rhombohedral IKO3 [R3m], started as R3 by rSCAN (remark: doubtful: it includes the strain energy of another functional's geometry) => energy difference ΔE with respect to the P1 phase 7.26 meV/atom
Yb3Rh3Ga8 [Immm] by the Hubbard-I limit (on PBEsol, with multiplets scaled to measurement) => valence of the f ion in the Hubbard-I limit 3, Hubbard-I charge-transfer energy ΔCT (filled bands → f shell) 0.3 eV
(100) PdSSe surface [Pca21], 11.4 Å film by optB86b-vdW (remark: doubtful: it includes the strain energy of another functional's geometry) => surface energy per unit area 0.9 J/m2
ThMnAsN [P4/nmm] by r2SCAN+rVV10 => largest atomic magnetic moment 3.86 Bohr magnetons, magnetization 0.00 T, lowest energy among non-FM spin configurations, referenced to FM -480.2 meV per magnetic atom